Task: estimate the DFT (PBEsol) result for face-centered cubic palladium (Pd).
Answer: mean linear thermal expansion coefficient at 300 K 10.40 10⁻⁶/K, mean Grüneisen parameter at 300 K 2.216, heat capacity at constant pressure at 300 K 25.61 J/(mol K) and entropy at 298.15 K 36.08 J/(mol K)
In the lab, Pd (Fm-3m) shows a linear thermal expansion coefficient of 11.8 10⁻⁶/K (296 K, annealed), a Grüneisen parameter of 2.23 (derived from expansion, compressibility and heat capacity), a heat capacity of 26 J/(mol K) (fcc, 298 K) and a standard entropy of 37.6 J/(mol K) (298.15 K, evaluated compilation).

Q: What does DFT (PBE) give for antifluorite dilithium selenide (Li2Se) (#225)?
A: The mean linear thermal expansion coefficient at 300 K is 24.80 10⁻⁶/K, the mean Grüneisen parameter at 300 K is 1.248, the heat capacity at constant pressure at 300 K is 67.65 J/(mol K) and the entropy at 298.15 K is 77.04 J/(mol K).
As measured, Li2Se (Fm-3m) has a heat capacity of 71.47 J/(mol K) (298.15 K) and a standard entropy of 71.13 J/(mol K) (298.15 K).

Q: What does DFT (PBEsol) give for cubic hafnium metal (Hf) (#225)?
A: The mean linear thermal expansion coefficient at 300 K is 7.609 10⁻⁶/K, the mean Grüneisen parameter at 300 K is 1.258, the heat capacity at constant pressure at 300 K is 25.77 J/(mol K) and the entropy at 298.15 K is 48.41 J/(mol K).
Experimentally, Hf (P63/mmc) has a linear thermal expansion coefficient of 5.9 10⁻⁶/K (polycrystal, 298 K, CRC Handbook value) and a Grüneisen parameter of 0.98. Experimentally, Hf (hcp, P63/mmc) has a heat capacity of 6.15 cal/(mol K) (298.15 K) and a standard entropy of 43.56 J/(mol K) (298.15 K).

Task: estimate the DFT (PBE) result for LiNiH2 (P4/mmm) (remark: doubtful).
Answer: mean linear thermal expansion coefficient at 300 K 31.57 10⁻⁶/K, mean Grüneisen parameter at 300 K 2.660, heat capacity at constant pressure at 300 K 63.88 J/(mol K) and entropy at 298.15 K 52.44 J/(mol K)

Task: estimate the PET-OMAD-S (machine-learned potential) result for rhombohedral AgY (#166).
Answer: mean linear thermal expansion coefficient at 300 K 16.34 10⁻⁶/K, mean Grüneisen parameter at 300 K 1.879, heat capacity at constant pressure at 300 K 50.22 J/(mol K) and entropy at 298.15 K 91.92 J/(mol K)

Q: What does PET-OMAD-S (machine-learned potential) give for cubic Rh3Cu (#221)?
A: The mean linear thermal expansion coefficient at 300 K is 9.620 10⁻⁶/K, the mean Grüneisen parameter at 300 K is 2.381, the heat capacity at constant pressure at 300 K is 96.32 J/(mol K) and the entropy at 298.15 K is 129.52 J/(mol K).

Task: estimate the DFT (PBEsol) result for body-centered cubic tantalum metal (Ta).
Answer: mean linear thermal expansion coefficient at 300 K 6.644 10⁻⁶/K, mean Grüneisen parameter at 300 K 1.753, heat capacity at constant pressure at 300 K 25.42 J/(mol K) and entropy at 298.15 K 41.15 J/(mol K)
Measurements on it find a linear thermal expansion coefficient of 6.5 10⁻⁶/K (at STP), a Grüneisen parameter of 1.75 (from cV/beta extrapolated to 0 K), a heat capacity of 25.31 J/(mol K) (300 K) and a standard entropy of 41.5 J/(mol K) (298 K).

Q: What does DFT (PBEsol) give for OsSi (Pm-3m)?
A: The mean linear thermal expansion coefficient at 300 K is 7.250 10⁻⁶/K, the mean Grüneisen parameter at 300 K is 2.373, the heat capacity at constant pressure at 300 K is 45.14 J/(mol K) and the entropy at 298.15 K is 52.38 J/(mol K).